triclinic C<sub>28</sub>H<sub>26</sub>Mn<sub>2</sub>N<sub>4</sub>O<sub>10</sub> (space group #2)
functional: r2SCAN+rVV10
site moments (Mn): 4.06 μB

tetragonal MoCuAl<sub>2</sub> (space group #123)
functional: r²SCAN
remark: metallic, and in good metals electrons carry most of the heat
bulk over shear modulus: 1.68
longitudinal sound speed: 6.73 km/s
transverse sound speed: 3.88 km/s
mean sound speed: 4.30 km/s
Debye temperature: 532 K
minimum lattice thermal conductivity: 1.4 W/(m K)

monoclinic VSnS<sub>4</sub> (space group #13), neutral sulfur-on-tin antisite defect (S<sub>Sn</sub>), 24-atom supercell
functional: rVV10
density of states within about 0.4 eV of the Fermi level: 0.471 states/eV per atom
spin polarisation near the Fermi level: 28.51 %
net spin moment of the cell: 2.194 μB
largest spin moment on one atom: 1.024 μB

CsPdCl3 (space group Ibam), Au substituting for Pd, 1 in 8
functional: B3LYP
calculated gap between filled and empty levels: 2.168 eV
net spin moment of the cell: 1 μB
largest spin moment on one atom: 0.450 μB

hexagonal Ba<sub>2</sub>SrAg<sub>6</sub> (space group #191)
functional: r²SCAN
formation energy: -0.28 eV per atom

cubic ordered ZnTe<sub>0.25</sub>Se<sub>0.75</sub> (space group #215), selenium vacancy (V<sub>Se</sub>)
functional: r2SCAN+rVV10 with HSE06 band edges
transition level above valence band (+2/0): 1.02 eV
transition level below conduction band (+2/0): 1.11 eV
transition level above valence band (0/-2): 1.72 eV
transition level below conduction band (0/-2): 0.40 eV

trigonal Ba<sub>2</sub>NiPtO<sub>6</sub> (space group #164)
functional: r2SCAN+U + spin-orbit coupling
remark: The undoped crystal's own electrons and holes change the coefficient by 10 μV/K or more up to 10¹⁹ per cm³ at 900 K, and the second set's often at heavier doping and lower temperature too. Those values, of which some even have their sign reversed, hang on the gap, and on giving electrons and holes the same relaxation time. HSE06 gives these bands a gap of 2.47 eV; The holes are so heavy that they may hop rather than move in bands, which the calculation assumes
undoped conductivity over relaxation time (600 K): 0.00011 ×10¹⁸ per Ω m s
undoped conductivity over relaxation time (900 K): 0.0083 ×10¹⁸ per Ω m s

wurtzite BeO, gold interstitial migration, singly positive
functional: HSE06
migration barrier (within the (0 0 1) plane): 1.08 eV

BaAg2TiSe3S (space group P1)
functional: r2SCAN+rVV10
remark: without LO-TO splitting
highest zone-center phonon: 415 cm⁻¹

monoclinic Rb<sub>2</sub>Hg(CO<sub>3</sub>)<sub>2</sub> (space group #12)
functional: r2SCAN shifted to the HSE06 gap
refractive index at 589 nm (at 29° from c): 1.59
refractive index at 589 nm (at 53° from a): 1.70
refractive index at 589 nm (along b): 1.81

tetragonal SrCu<sub>2</sub>SiS<sub>4</sub> (space group #121)
functional: r²SCAN
lattice constant a: 6.208 Å
lattice constant c: 8.194 Å
density: 3.902 g/cm³
mean distance to the nearest neighbour: 2.294 Å
lab value: SrCu2SiS4 (trigonal): density 3.825 g/cm³ (from X-ray cell)

rhombohedral InGa<sub>3</sub>Al<sub>3</sub>N<sub>7</sub> (space group #160)
functional: HSEsol
calculated band gap: 2.04 eV

monoclinic Te<sub>3</sub>Se (space group #12)
functional: HSE06
volume: 29.0 Å³ per atom

orthorhombic SnO (space group #19)
functional: r²SCAN
elastic constant (C11): 39.2 GPa
elastic constant (C12): 13.5 GPa
elastic constant (C13): 18.8 GPa
elastic constant (C22): 35.0 GPa
elastic constant (C23): 20.1 GPa
elastic constant (C33): 50.6 GPa

triclinic InAsSe<sub>3</sub>S (space group #1)
functional: r2SCAN+rVV10
elastic constant (C44): 19.8 GPa
elastic constant (C55): 20.1 GPa
elastic constant (C66): 13.9 GPa
elastic constant (C14): 2.2 GPa
elastic constant (C15): -1.7 GPa
elastic constant (C16): 0.6 GPa

hexagonal Ni<sub>3</sub>Al(0001) surface (space group #194), t<sub>film</sub> = 8.1 Å
functional: mTASK
remark: doubtful
work function: 4.46 eV

monoclinic Cs<sub>2</sub>Cu<sub>2</sub>ThTe<sub>4</sub> (space group #12)
functional: r2SCAN + spin-orbit coupling
r2SCAN gap with the coupling: 0.61 eV

rhombohedral Sn<sub>3</sub>PO<sub>4</sub>F<sub>3</sub> (space group #146)
functional: r²SCAN
remark: without LO-TO splitting
highest zone-center phonon: 1047 cm⁻¹
lab value: highest zone-centre phonon 1058 cm⁻¹ (powder, FTIR absorption in KBr)

metanatrolite (Na<sub>2</sub>Al<sub>2</sub>Si<sub>3</sub>O<sub>10</sub>) (space group #5)
functional: r²SCAN
strongest infrared line: 956 cm-1
strongest infrared line's intensity: 1072 km/mol
total infrared intensity: 10212 km/mol
highest polar longitudinal frequency: 1134 cm-1

monoclinic FrHgSbTe<sub>3</sub> (space group #11)
functional: r2SCAN+rVV10
mean Bader basin volume (Fr): 44.2 Å³
mean Bader basin volume (Hg): 26.6 Å³
mean Bader basin volume (Sb): 25.3 Å³
mean Bader basin volume (Te): 43.5 Å³

rhombohedral PdCu<sub>3</sub>Au<sub>3</sub> (space group #148)
functional: r²SCAN
interband ε2 (0.5 eV): 31
interband ε2 (0.75 eV): 10
interband ε2 (1 eV): 5.6
interband ε2 (1.25 eV): 6.4
interband ε2 (1.5 eV): 10
interband ε2 (2 eV): 12

monoclinic Cu<sub>3</sub>(PO<sub>4</sub>)<sub>2</sub>·H<sub>2</sub>O (space group #15)
functional: r2SCAN+U
Curie Weiss temperature: -24 K

Sb2AsTe (space group C2/m), +1.5% shear strain between [010] and [100]
functional: r2SCAN-L
density of states within about 0.4 eV of the Fermi level: 0.577 states/eV per atom

orthorhombic Y<sub>5</sub>Sn<sub>11</sub> (space group #71)
functional: r²SCAN
plasma frequency: 4.09 eV
rms Fermi velocity: 6.73 ×10⁵ m/s
resistivity times mean free path: 21.7 ×10⁻¹⁶ Ω m²
lowest plasma frequency: 2.50 eV
highest plasma frequency: 5.01 eV
resistivity times mean free path along best axis: 15.1 ×10⁻¹⁶ Ω m²

rhombohedral Rb<sub>2</sub>LiAlF<sub>6</sub> (space group #166)
functional: r2SCAN shifted to the HSE06 gap
refractive index at long wavelengths: 1.43
electronic permittivity: 2.06
refractive index at 589 nm: 1.44
birefringence at long wavelengths: 0.002
birefringence at 589 nm: 0.002
Abbe number: 130

triclinic ZnPbSn<sub>2</sub>P<sub>3</sub>Sb (space group #1), under biaxial strain of +1% in the (100) plane, other dimensions fixed
functional: r²SCAN
lowest optical phonon at the zone centre (negative if imaginary): 56.02 cm⁻¹

trigonal SrOsTeO<sub>6</sub> (space group #149)
functional: r²SCAN
largest spin moment within a sphere: 1.08 μB

orthorhombic MgFeAlO<sub>4</sub> (space group #74)
functional: r2SCAN+U
energy above hull: 31 meV/atom
density: 4.10 g/cm³

monoclinic Al<sub>2</sub>SeSCl<sub>2</sub> (space group #6)
functional: vdW-DF
electron effective mass: 0.39 electron masses

tetragonal Ta<sub>2</sub>Se<sub>8</sub>I (space group #97)
functional: r2SCAN+rVV10
states at the Fermi level per eV per atom of its element (Ta 5d): 0.23
states at the Fermi level per eV per atom of its element (Se 4p): 0.049
states at the Fermi level per eV per atom of its element (I 5p): 0.028

scheelite-type BaWO<sub>4</sub>
functional: HSE06
calculated widest gap near the Fermi level: 6.416 eV
calculated gap between filled and empty levels: 6.416 eV

tetragonal LaNiPtAl<sub>2</sub> (space group #129)
functional: r²SCAN
mean Bader basin volume (La): 21.2 Å³
mean Bader basin volume (Ni): 20.9 Å³
mean Bader basin volume (Pt): 34.2 Å³
mean Bader basin volume (Al): 8.4 Å³